monoclinic Sr2ThLi2Se5 in C2/m; DFT-r2SCAN; atomic volume 26.4 Å3/atom
orthorhombic NiPd3As2 in Ibam; DFT-r2SCAN; atomic volume 15.3 Å3/atom
monoclinic TlLaGeS4 in P21/m; r2SCAN+rVV10; atomic volume 25.8 Å3/atom
cubic HfTaNbIr in F-43m; DFT-r2SCAN; atomic volume 17.2 Å3/atom
Tl4ZrTe4 in R-3; r2SCAN+rVV10; atomic volume 32.7 Å3/atom
monoclinic KCN4HO5 in Cc; DFT-r2SCAN; atomic volume 12.2 Å3/atom
cubic perovskite CaNbO3; SCAN+rVV10; atomic volume 12.7 Å3/atom
orthorhombic ordered MoAs0.5P0.5 in Pmn21; DFT-HSE06; atomic volume 15.0 Å3/atom
tetragonal La5Ru2Ga in I4/mcm; DFT-r2SCAN; atomic volume 27.7 Å3/atom
monoclinic ordered Sc0.75Al0.25N in C2/m; DFT-PBEsol; atomic volume 10.5 Å3/atom
trigonal BiInTeO6 in P312; DFT-r2SCAN; atomic volume 13.8 Å3/atom
tetragonal ordered Zr0.5Ti0.5SnSe in P4mm; SOGGA; atomic volume 20.3 Å3/atom
monoclinic PbHgSSe in Cm; DFT-PBEsol; atomic volume 25.2 Å3/atom
cubic MgLa3N in Pm-3m; PBEsol+SOC; atomic volume 26.5 Å3/atom
Nb in Im-3m, -1% uniaxial strain along [001]; rev-vdW-DF2; atomic volume 17.8 Å3/atom [experiment: unstrained Nb (Im-3m): volume = 18.07 Å³/atom (diffraction)]
cubic Ba4Ag3Ge20 in Pm-3n; HSEsol; atomic volume 23.1 Å3/atom [experiment: volume = 23.59 Å³/atom (diffraction)]
monoclinic Cs4Np3Si4O17 in C2/m; r2SCAN+U; atomic volume 17.7 Å3/atom
tetragonal CuNiZn2 in P4/mmm; r2SCAN+rVV10; atomic volume 11.8 Å3/atom
cubic Zn4P6N12Se in I-43m; DFT-r2SCAN; atomic volume 12.1 Å3/atom
Sc8Te3Se9 in C2, +4.5% biaxial strain in the (010) plane; DFT-PBEsol; atomic volume 26.0 Å3/atom
trigonal ordered Zr0.5Ti0.5SeTe in P3m1, at 3 GPa; rev-vdW-DF2; atomic volume 24.0 Å3/atom
C6H22N2O6P2 in P21/c; r2SCAN+rVV10; atomic volume 8.0 Å3/atom [experiment: volume = 8.55 Å³/atom (183 K, diffraction)]
tetragonal Ca2SrHf2O7 in I4/mmm; DFT-HSE06; atomic volume 14.1 Å3/atom
hexagonal CuIn2Ga2O7 in P63/mmc; DFT-r2SCAN; atomic volume 11.7 Å3/atom
orthorhombic Y2FeSi2 in Immm; DFT-r2SCAN; atomic volume 19.6 Å3/atom
triclinic C12H24N2Te2 in P-1; HSE06+D3; atomic volume 10.1 Å3/atom
orthorhombic Nb12PtAu3 in Pmmm; DFT-r2SCAN; atomic volume 17.6 Å3/atom
HfW2O8 in C2/c; r2SCAN+U; atomic volume 13.1 Å3/atom
orthorhombic ordered Cs0.25Na0.5Li0.25F in Cmcm; DFT-r2SCAN; atomic volume 14.8 Å3/atom
tetragonal Ca3PBrCl2 in P4/mmm; WC; atomic volume 26.3 Å3/atom
orthorhombic V2C (divanadium carbide) in Pnnm; DFT-r2SCAN; atomic volume 10.8 Å3/atom [experiment: V2C (Pbcn): volume = 10.99 Å³/atom (diffraction)]
LaGd4Y3O8Te2F4 in P4mm; DFT-r2SCAN; atomic volume 16.6 Å3/atom